[a learned potential, quasi-harmonic to first order, at constant pressure, on a structure that the potential relaxed and DFT didn't] cubic TbTl7 [Fm-3m]: heat capacity at constant pressure at 300 K by a learned potential = 208.8 J/(mol K)
[PBEsol, harmonic] tetragonal HfTiRu2 [P4/mmm]: ratio of the lowest phonon gap's upper edge to its lower (1 if there is no gap) by PBEsol = 1, zero-point energy by PBEsol = 34.2 meV per atom, vibrational entropy at 298 K by PBEsol = 120.4 J/(mol K)
[PBEsol, harmonic] layered perovskite Rb2MgF4: ratio of the lowest phonon gap's upper edge to its lower (1 if there is no gap) by PBEsol = 1.06, zero-point energy by PBEsol = 39.3 meV per atom, vibrational entropy at 298 K by PBEsol = 210.0 J/(mol K)
[a learned potential, harmonic, on a structure that the potential relaxed and DFT didn't] tetragonal SrCuI3 [I-4m2], element: Sr: ratio of the lowest phonon gap's upper edge to its lower (1 if there is no gap) by a learned potential = 1, zero-point energy by a learned potential = 15.0 meV per atom, vibrational entropy at 298 K by a learned potential = 271.0 J/(mol K), mean frequency of Sr's vibrations by a learned potential = 110 cm⁻¹
[PBEsol] alpha-magnesium antimonide (Mg3Sb2), pressure: 2 GPa: lowest optical phonon at the zone centre (negative if imaginary) = 78.19 cm⁻¹, mean linear thermal expansion coefficient at 300 K = 14.10 10⁻⁶/K, mean Grüneisen parameter at 300 K = 1.439, heat capacity at constant pressure at 300 K = 119.70 J/(mol K), entropy at 298.15 K = 178.50 J/(mol K); vs experiment: Mg3Sb2 (P-3m1) at ambient pressure: linear thermal expansion coefficient 22.3 10⁻⁶/K (polycrystal, 300 to 773 K, dilatometry), heat capacity 120 J/(mol K) (290 to 373 K), standard entropy 136.7 J/(mol K) (298 K)
[r²SCAN+rVV10, quasi-harmonic to first order, at constant pressure, with the electrons' part, if any] tetragonal LiTlTe [P4/nmm]: heat capacity at constant pressure at 300 K by r2SCAN = 73.5 J/(mol K)
[PET-OMAD-S (machine-learned potential)] rock salt scandium antimonide (ScSb) [Fm-3m], pressure: 4.5 GPa: mean linear thermal expansion coefficient at 300 K = 8.112 10⁻⁶/K, mean Grüneisen parameter at 300 K = 1.234, heat capacity at constant pressure at 300 K = 47.38 J/(mol K), entropy at 298.15 K = 67.54 J/(mol K)
[PBEsol, harmonic] tetragonal K2Cd3Te4 [P4_2/mcm], element: K: ratio of the lowest phonon gap's upper edge to its lower (1 if there is no gap) by PBEsol = 1, zero-point energy by PBEsol = 15.4 meV per atom, vibrational entropy at 298 K by PBEsol = 465.3 J/(mol K), harmonic heat capacity at 298 K by PBEsol = 220.5 J/(mol K), mean frequency of K's vibrations by PBEsol = 69 cm⁻¹
[PET-OMAD-S (machine-learned potential)] orthorhombic SiGe [Imm2]: lowest optical phonon at the zone centre (negative if imaginary) = 94.94 cm⁻¹, mean linear thermal expansion coefficient at 300 K = 4.578 10⁻⁶/K, mean Grüneisen parameter at 300 K = 0.602, heat capacity at constant pressure at 300 K = 43.56 J/(mol K), entropy at 298.15 K = 54.16 J/(mol K)
[PBEsol, quasi-harmonic to first order, at constant pressure] B1 zirconium carbide (ZrC): heat capacity at constant pressure at 300 K by PBEsol = 38.0 J/(mol K); vs experiment: heat capacity 37.899 J/(mol K) (single crystal, 298.15 K)
[PBEsol, harmonic, at constant volume] rock salt holmium nitride (HoN): harmonic heat capacity at 298 K by PBEsol = 42.0 J/(mol K)
[PET-OMAD-S (machine-learned potential)] tetragonal SrCaO2 [P4/mmm]: mean linear thermal expansion coefficient at 300 K = 14.23 10⁻⁶/K, mean Grüneisen parameter at 300 K = 1.747, heat capacity at constant pressure at 300 K = 90.40 J/(mol K), entropy at 298.15 K = 103.36 J/(mol K)
[r²SCAN+rVV10, harmonic] rhombohedral KIrTe2 [R-3m], element: Te: ratio of the lowest phonon gap's upper edge to its lower (1 if there is no gap) by r2SCAN = 1, zero-point energy by r2SCAN = 23.9 meV per atom, vibrational entropy at 298 K by r2SCAN = 157.2 J/(mol K), mean frequency of Te's vibrations by r2SCAN = 135 cm⁻¹, mean force constant of Te by r2SCAN = 150 N/m, root-mean-square displacement of Te along one axis at 0 K by r2SCAN = 0.0349 Å
[PBEsol, quasi-harmonic to first order, at constant pressure] tetragonal Pr2BiN [P4/nmm]: heat capacity at constant pressure at 300 K by PBEsol = 93.2 J/(mol K)
[PBEsol] tetragonal SrPd2As2 [I4/mmm]: lowest optical phonon at the zone centre (negative if imaginary) = 32.07 cm⁻¹, mean linear thermal expansion coefficient at 300 K = 17.46 10⁻⁶/K, mean Grüneisen parameter at 300 K = 2.312, heat capacity at constant pressure at 300 K = 126.30 J/(mol K), entropy at 298.15 K = 208.85 J/(mol K); vs experiment: heat capacity 124 J/(mol K) (300 K, relaxation calorimetry)
[PET-OMAD-S (machine-learned potential)] tetragonal LaAuSb2 [P4/nmm]: lowest optical phonon at the zone centre (negative if imaginary) = 32.66 cm⁻¹, mean linear thermal expansion coefficient at 300 K = 16.01 10⁻⁶/K, mean Grüneisen parameter at 300 K = 2.035, heat capacity at constant pressure at 300 K = 100.96 J/(mol K), entropy at 298.15 K = 197.72 J/(mol K)
[r²SCAN+rVV10, harmonic] hexagonal PrPt4B [P6/mmm]: ratio of the lowest phonon gap's upper edge to its lower (1 if there is no gap) by r2SCAN = 1.76, zero-point energy by r2SCAN = 32.3 meV per atom, vibrational entropy at 298 K by r2SCAN = 223.2 J/(mol K)
[PBEsol, harmonic, at constant volume] LiRhSe2 [P-3m1]: harmonic heat capacity at 298 K by PBEsol = 92.4 J/(mol K)
[PBEsol] CuInTe2 [I-42d], at 1.5 GPa: lowest optical phonon at the zone centre (negative if imaginary) = 45.09 cm⁻¹, mean linear thermal expansion coefficient at 300 K = 5.537 10⁻⁶/K, mean Grüneisen parameter at 300 K = 0.685, heat capacity at constant pressure at 300 K = 96.72 J/(mol K), entropy at 298.15 K = 171.32 J/(mol K); vs experiment: CuInTe2 (I-42d) at ambient pressure: standard entropy 180.8 J/(mol K) (298 K, integrated from measured Cp, low-temperature calorimetry); CuInTe2 (chalcopyrite, I-42d) at ambient pressure: linear thermal expansion coefficient 7.1 10⁻⁶/K (300 K)
[a learned potential, harmonic, at constant volume, on a structure that the potential relaxed and DFT didn't] tetragonal SrCu4P3 [P4/mmm]: harmonic heat capacity at 298 K by a learned potential = 184.8 J/(mol K)
[PBEsol] cubic Sn3SiC4 [P-43m]: mean electronic relative permittivity = 9.267, mean linear thermal expansion coefficient at 300 K = 3.702 10⁻⁶/K, mean Grüneisen parameter at 300 K = 0.848, heat capacity at constant pressure at 300 K = 139.84 J/(mol K), entropy at 298.15 K = 137.44 J/(mol K), long-wavelength refractive index (mean over directions) = 3.044
[PBEsol] cubic Zn4TeSe3 [P-43m]: mean linear thermal expansion coefficient at 300 K = 7.676 10⁻⁶/K, mean Grüneisen parameter at 300 K = 0.842, heat capacity at constant pressure at 300 K = 191.28 J/(mol K), entropy at 298.15 K = 300.40 J/(mol K), birefringence (extraordinary less ordinary index) = 0.000
[PBEsol] ilmenite-type magnesium metasilicate (MgSiO3): mean linear thermal expansion coefficient at 300 K = 6.564 10⁻⁶/K, thermal expansion coefficient across the c axis at 300 K = 5.620 10⁻⁶/K, thermal expansion coefficient along the c axis at 300 K = 8.453 10⁻⁶/K, mean Grüneisen parameter at 300 K = 1.308, heat capacity at constant pressure at 300 K = 80.50 J/(mol K), entropy at 298.15 K = 54.70 J/(mol K); vs experiment: linear thermal expansion coefficient 8.13 10⁻⁶/K (298 to 876 K, X-ray cell volumes), linear thermal expansion coefficient 10 10⁻⁶/K (ilmenite, along c, 298 to 876 K), heat capacity 77 J/(mol K) (300 K, smoothed fit to three published calorimetric data sets), standard entropy 53.7 J/(mol K) (298.15 K, thermal relaxation calorimetry); MgSiO3 (orthorhombic): Grüneisen parameter 0.926 (298 K, from measured expansion, bulk modulus and heat capacity)
[PBEsol] trigonal MgCdTe2 [P3m1]: lowest optical phonon at the zone centre (negative if imaginary) = 31.38 cm⁻¹, mean linear thermal expansion coefficient at 300 K = 3.751 10⁻⁶/K, thermal expansion coefficient across the c axis at 300 K = 4.363 10⁻⁶/K, thermal expansion coefficient along the c axis at 300 K = 2.527 10⁻⁶/K, mean Grüneisen parameter at 300 K = 0.371, heat capacity at constant pressure at 300 K = 95.80 J/(mol K)